First-principles data

Q: What does a fit to the RPA's screening (on r2SCAN's bands) give for BaPb(CO<sub>3</sub>)<sub>2</sub> (Pm)?
A: The inverse range of the screening is 1.38 Å⁻¹.

Q: What does r2SCAN meta-GGA give for ZrIn<sub>3</sub> (I4/mmm)?
A: The resistivity at 300 K of a square wire 8 nm wide in r2SCAN is 34.8 μΩ cm.

Q: What does PBE0@PBE give for ZnO (F-43m) (+1% uniaxial strain along [001])?
A: The calculated band gap is 3.16 eV.
Measurements on unstrained ZnO (zinc blende, F-43m) find a band gap of 3.27 eV.

Task: estimate the HSE06 hybrid DFT result for FrLaO<sub>2</sub> (P3<sub>1</sub>21).
Answer: electronic permittivity 3.16, lowest optical vibration 34 cm⁻¹ and top vibration frequency 625 cm⁻¹

Q: What does DFT (PBEsol) give for MgCoGeO<sub>4</sub> (Imma) (remark: without LO-TO splitting)?
A: The highest zone-center phonon is 664 cm-1.

Task: estimate the r2SCAN meta-GGA result for Mn<sub>2</sub>IrBe<sub>3</sub> (P6<sub>3</sub>/mmc).
Answer: largest atomic moment 3.60 μB, magnetisation 0.00 T, size of the spin polarisation at Fermi level 0.0 % and lead of parallel spins over the best other order -253 meV per magnetic atom

Q: What does SevenNet-l3i5 (machine-learned potential) give for hcp Re?
A: The volume is 15.1 Å³/atom.
Experimentally, it has a volume of 14.71 Å³/atom (diffraction).

Task: estimate the DFT (PBE) result for SrFeF4 (I4/mcm).
Answer: density 3.95 g/cm³, energy above competing phases 52 meV/atom and cohesive energy 4.75 eV/atom